{"compound": "NiAs-type PdSb", "system": "+3% isotropic strain within the (0001) plane", "method": "r2SCAN", "intrinsic resistivity at 300 K [micro-ohm cm]": 18.8}
{"compound": "rocksalt MgS", "system": "-1% isotropic strain within the (001) plane", "method": "HSE06@PBE", "calculated minimum vertical band gap [eV]": 5.045}
{"compound": "Hg3BClF3", "space_group": "Cm", "method": "r2SCAN+rVV10, for the best-conducting or the mean polarisation", "lowest plasmon energy (best-conducting or mean polarization) [eV]": 4.49}
{"compound": "MoO5P", "space_group": "P4/n", "method": "r2SCAN", "crystallographic density D_x [g cm⁻³]": 4.18, "energy of cohesion [eV atom⁻¹]": 5.55, "experiment": "density 4.19 g/cm³ (single crystal, X-ray density, X-ray diffraction)"}
{"compound": "antifluorite Li2S", "space_group": "Fm-3m", "system": "+1.2% biaxial strain in the (111) plane", "method": "PBE", "electron band mass [mₑ]": 0.40}
{"compound": "Hf4C3F2", "space_group": "P-3m1", "method": "r2SCAN+rVV10", "atomic volume [Å3/atom]": 12.9}
{"compound": "Pt2Si", "space_group": "I4/mmm", "system": "at 1.5 GPa", "method": "r2SCAN", "atomic volume [Å3/atom]": 15.3, "experiment": "Pt2Si (I4/mmm) at ambient pressure: volume 15.49 Å³/atom (diffraction)"}
{"compound": "AlF3", "space_group": "I4_132", "method": "r2SCAN+rVV10", "static dielectric constant": 2.8, "experiment": "AlF3 (R-3c): static permittivity 6"}